The gallium–fluorine complex (Ga_Mg–F_O) in B1 MgO was studied in PBE0, where its charge-state transition level (+2/0) referenced to the VBM equals 5.07 eV. A (102)-oriented surface of ZnMnCaP2 (P2/m) was studied in r2SCAN meta-GGA, where its surface energy equals 0.67 J/m^2. Within r2SCAN meta-GGA, MgP2O6 (C2/c) is found to have an incompressibility of 67 GPa. Within PET-OMat-S (machine-learned potential), ZnAuTi4 (P4/mmm) is found to have a G_VRH of 53.24 GPa, a polycrystalline Young's modulus (Hill) of 138.2 GPa, a single-crystal elastic constant C11 of 178.1 GPa, a single-crystal elastic constant C12 of 62.49 GPa, a single-crystal elastic constant C13 of 99.24 GPa and a single-crystal elastic constant C33 of 150.8 GPa. Ga2Mn2V3 (R-3m) was studied in r2SCAN + SOC, where its magnetic anisotropy constant K equals -0.47 MJ/m³ and its anisotropy energy E_ani equals -0.056 meV per magnetic atom. CuY3GeS7 (P6_3) was studied in r2SCAN meta-GGA, where its energy spacing of the two uppermost valence bands equals 0.00 eV. Within r2SCAN+rVV10, Ti2SeS (P-6m2) ((1,1) superlattice) is found to have an average DOS within approximately ±0.4 eV of the Fermi level of 0.608 states/eV per atom. Within r2SCAN meta-GGA, a (11-20)-oriented surface of Sn6CuAu5 (P-31m) (film 7.4 angstroms in thickness) is found to have a mean distance to the closest neighbouring atom of 2.716 angstrom, a separation of the film's two opposite outermost atomic planes of 5.980 angstrom and a smallest interatomic separation of 2.658 angstrom. Ga2GeO4 (Ama2) was studied in r2SCAN meta-GGA, where its elastic constant C44 equals 12.0 GPa, its elastic constant C55 equals 45.9 GPa and its elastic constant C66 equals 18.5 GPa. The magnesium–beryllium complex (Mg_Si–Be_Si) in 4H-SiC (P6_3mc) was studied in r2SCAN meta-GGA (remark: Be_Si–Mg_Si(-4) may not be converged), where its lowest energy found at a separation of 4.36 Å relative to the nearest-neighbor pair (charge state -4) equals -0.65 eV. Ti5Na2Se8 (Cm) was studied in r2SCAN meta-GGA (remark: the magnetic order is undecided), where its net spin moment equals 0.14 μB/atom. Within r2SCAN meta-GGA, In2Pt9Ta (P4/mmm) is found to have an elastic constant C11 of 318 GPa, an elastic constant C12 of 193 GPa, an elastic constant C13 of 192 GPa, an elastic constant C33 of 307 GPa, an elastic constant C44 of 98.8 GPa and an elastic constant C66 of 107 GPa. Within r2SCAN+U, NiAg2PO4 (Pmn2_1) is found to have a nearest-neighbour bond length d(P–O) of 1.54 angstrom, a nearest-neighbour bond length d(Ni–O) of 1.94 angstrom and a nearest-neighbour bond length d(Ag–O) of 2.40 angstrom. Within r2SCAN+rVV10, Bi5Au3Sb (P31m) is found to have an E_form of 0.01 eV/atom. Within r2SCAN meta-GGA, InCu4Ti (F-43m) is found to have an incompressibility of 136 GPa. Sr2Ti13O22 (C2) was studied in r2SCAN+U, where its electron effective mass m* equals 7.90 m_0. RuCoNbSc (F-43m) was studied in r2SCAN meta-GGA, where its magnetization equals 0.21 T and its P(EF) equals 79 %. Within r2SCAN+U, InMnF5 (Immm) is found to have a spacing between the uppermost valence band and the next one of like spin of 1.18 eV. Within r2SCAN+rVV10, Rb2PtO6H6 (P-3) is found to have an atomic volume of 10.9 Å³ per atom. Within r2SCAN meta-GGA, La2Rh2Ga (Immm) is found to have an elastic shear modulus of 20.9 GPa, an elastic modulus (E) of 58.3 GPa, a Poisson ratio of 0.40, a volumetric mass density of 8.33 g/cm3, an incompressibility K of 92.9 GPa and a universal anisotropic index of 1.3. HgAs2 (C2/m) was studied in r2SCAN+rVV10, where its resistivity–mean free path product along the worst axis equals 179 ×10⁻¹⁶ Ω m². Within r2SCAN+U+rVV10, TiTl2NaCl6 (P-1) is found to have an effective hole mass along a direction 2° from the a axis of 3.1 m_0 and a hole effective mass at 2° from the b axis of 9.9 m_0. Within DFT (PBEsol), Mg2Si (Fm-3m) is found to have an atomic volume of 21.1 Å³ per atom. As measured, it has a volume of 21.34 Å³/atom (diffraction). Within r2SCAN meta-GGA, ZnIrRu (I4mm) is found to have a real part of the dielectric constant at a wavelength of 633 nm of 0.67 and an imaginary part of the relative permittivity at 633 nm of 32.